Simulation summary

| formula | space group | system | theory | remark | result | experiment |
|---|---|---|---|---|---|---|
| PtTe | R-3m, No. 166 | biaxial ε∥ = -1.6%, (0001) plane | r2SCAN+D3(BJ) | without LO-TO splitting | ω_max(Γ) 182 cm⁻¹ | PtTe (R-3m): highest zone-centre phonon 185.1 cm⁻¹ (film, Raman) |
| LaCrS3 | Pnma | (101) surface, ending in S over La | DFT-r2SCAN | - | computed Eg(surface) 0.68 eV | - |
| NaNdSe2 | R-3m | holes | DFT-HSE06 | - | S at carrier concentration 1e+18 cm⁻³ and T = 300 K 614 μV/K; S at carrier concentration 1e+19 cm⁻³ and T = 300 K 416 μV/K; S at carrier concentration 1e+20 cm⁻³ and T = 300 K 222 μV/K; S at carrier concentration 1e+21 cm⁻³ and T = 300 K 70 μV/K | - |
| Ta3MoFe2 | P4/mmm, No. 123 | - | r2SCAN with spin–orbit coupling | - | Fe orbital magnetic moment (spin quantization axis along c) 0.052 μB; Fe orbital moment for magnetization along the a axis 0.035 μB | - |